orthorhombic Er2CrFe2Ge5 (Ibam) was studied in r2SCAN meta-GGA, where its bulk modulus K equals 99 GPa. amorphous Ta72Ga17Hf11 oxide was studied in r2SCAN+rVV10 (remark: a learned potential made the glass; this method failed its lab check; its conductivities tend to be low), where its harmonic (Allen-Feldman) thermal conductivity at 100 K equals 0.367 W m-1 K-1, its harmonic (Allen-Feldman) thermal conductivity at 150 K equals 0.488 W m-1 K-1, its harmonic (Allen-Feldman) thermal conductivity at 200 K equals 0.576 W m-1 K-1, its harmonic (Allen-Feldman) thermal conductivity at 250 K equals 0.641 W m-1 K-1, its harmonic (Allen-Feldman) thermal conductivity at 400 K equals 0.756 W m-1 K-1 and its harmonic (Allen-Feldman) thermal conductivity at 500 K equals 0.795 W m-1 K-1. the (10-10) rhombohedral IrF3 surface (R-3c) (4.3 Å film) was studied in HSE06 hybrid DFT, where its computed band gap equals 0.00 eV. Within r2SCAN meta-GGA, tetragonal LiYbF4 (I4_1/a) is found to have a m(Yb) of 0.97 μ_B. Measurements on it find an ordered moment of 1.9 μB (for Yb, 0.05 K, neutron powder diffraction). A native N interstitial in triclinic Ba4TiN4 (P-1) was studied in r2SCAN with HSE06 band edges, where its PL band width W(300 K) for hole capture by the -1 state equals 0.42 eV. Rh(111) on top of Sr-ended SrSnO3(010) was studied in r2SCAN+rVV10 with HSE06 band edges, where its φ_Bn equals 0.694 eV. Electrons in YRh3C (Pm-3m) was studied in HSE06 with spin–orbit coupling, where its thermopower at 900 K for a doping level of 1e+18 cm⁻³ equals -13 μV/K, its thermopower at 900 K for a doping level of 1e+19 cm⁻³ equals -13 μV/K, its thermopower at 900 K for a doping level of 1e+20 cm⁻³ equals -17 μV/K and its thermopower at 900 K for a doping level of 1e+21 cm⁻³ equals -37 μV/K. orthorhombic SrCaRh4Sn4 (Cmmm) was studied in r2SCAN meta-GGA, where its DOS near E_F (about ±0.2 eV) equals 0.370 states/eV per atom.